{"formula": "V2Mo3", "sg": "R-3m, rhombohedral", "case": "(11-23) facet", "xc": "r²SCAN", "γ_surf [J/m^2]": 3.37}
{"formula": "wurtzite GaN", "sg": "P63mc", "case": "Ru on Ga's site", "xc": "r²SCAN with HSE06 band edges", "remark": "further charges may be stable", "triple donor level (+3/+2) above Ev [eV]": 0.14, "triple donor level (+3/+2) below Ec [eV]": 3.06, "double donor level (+2/+1) above Ev [eV]": 0.70, "double donor level (+2/+1) below Ec [eV]": 2.50, "donor level (+1/0) above Ev [eV]": 2.34, "donor level (+1/0) below Ec [eV]": 0.85}
{"formula": "Pd9Ni2Te", "sg": "P4/mmm, tetragonal", "xc": "PBEsol+DMFT", "largest screened d-shell local moment in the paramagnetic phase [μB]": 0.759, "largest instantaneous d-electron local moment [μB]": 1.044}
{"formula": "C20H19NO4S", "sg": "P1, triclinic", "xc": "r²SCAN+rVV10", "occupation n_2p per N atom": 3.2, "occupied N 2p band centre relative to the VBM [eV]": -6.03, "occupation n_3p per S atom": 4.0, "occupied S 3p band centre relative to the VBM [eV]": -2.08}
{"formula": "ordered Al0.875In0.125As", "sg": "P-3m1, trigonal", "xc": "r²SCAN+D3(BJ)", "reflectance (589 nm) [%]": 55.19, "real part of the complex refractive index at 589 nm": 5.076, "extinction coefficient at 589 nm": 2.898, "real part of the complex refractive index at 193 nm": 1.115, "extinction coefficient at 193 nm": 2.970}
{"formula": "Sm2Rh3Ga9", "sg": "Cmcm, orthorhombic", "xc": "r²SCAN", "width of the photon-energy interval showing hyperbolic behaviour [eV]": 0.00, "chroma C*": 3, "L* value": 79, "a* (redness/greenness)": -3, "b* component in CIE L*a*b* color space": 0.6, "smallest eigenvalue of the plasma frequency tensor [eV]": 2.65}
{"formula": "wolframite-type MgMoO4", "experiment": "MgMoO4 (C2/m): band gap = 4.97 eV (single crystal, optical absorption edge)", "xc": "r²SCANh", "calculated smallest direct gap [eV]": 3.82, "bandgap calculated with spin–orbit coupling (SOC) [eV]": 3.79, "density [g cm⁻³]": 4.73, "decomposition energy (negative if stable) [meV per atom]": 9}
{"formula": "Zr5N5O2", "sg": "C2/m, monoclinic", "case": "neutral Zr monovacancy (V_{Zr}) (next to 5 N and 2 O), 36-atom cell, chemical potentials of the pure elements", "xc": "optPBE-vdW", "remark": "doubtful: it includes the strain energy of another functional's geometry", "defect formation energy [eV]": 6.80}